Task: estimate the r2SCAN meta-GGA result for CdS₃Zn₂ (space group No. 9).
Answer: energy of formation -0.91 eV/atom

Q: What does r2SCAN+U+rVV10 give for CdCoBr4 (space group C2221)?
A: The energy of formation is -0.78 eV/atom.

Q: What does r2SCAN meta-GGA give for MnMoTa₂ (space group No. 225)?
A: The energy of formation is -0.10 eV/atom.

Q: What does r2SCAN+rVV10 give for cubic Laves phase Co₂Hf?
A: The energy of formation is -0.28 eV/atom.
Measurements on it find a formation enthalpy of -118 kJ/mol, or -0.408 eV per atom (by direct synthesis calorimetry).

Q: What does r2SCAN-L give for ordered Ba₀.₅Ca₀.₅AuP (space group No. 164)?
A: The energy of formation is -0.95 eV/atom.

Task: estimate the r2SCAN+rVV10 result for C14H14CoN2O4 (space group P-1).
Answer: energy of formation -0.29 eV/atom

Task: estimate the optB86b-vdW result for Mo₄Ti (space group No. 166) (remark: doubtful: it includes the strain energy of another functional's geometry).
Answer: energy of formation -0.14 eV/atom

Q: What does r2SCAN+rVV10 give for BiCsHIn (space group No. 156)?
A: The energy of formation is -0.36 eV/atom.

Task: estimate the r2SCAN+rVV10 result for InS₄U (space group No. 10).
Answer: energy of formation -1.14 eV/atom

Task: estimate the optB86b-vdW result for In5SnBiSb2Te (space group P1) (remark: doubtful: it includes the strain energy of another functional's geometry).
Answer: energy of formation -0.04 eV/atom

Q: What does r2SCAN+rVV10 give for Br₄CsHg₂ (space group No. 1)?
A: The energy of formation is -0.93 eV/atom.

Q: What does r2SCAN+rVV10 give for BaCa₂OSb₂Sr (space group No. 107)?
A: The energy of formation is -1.92 eV/atom.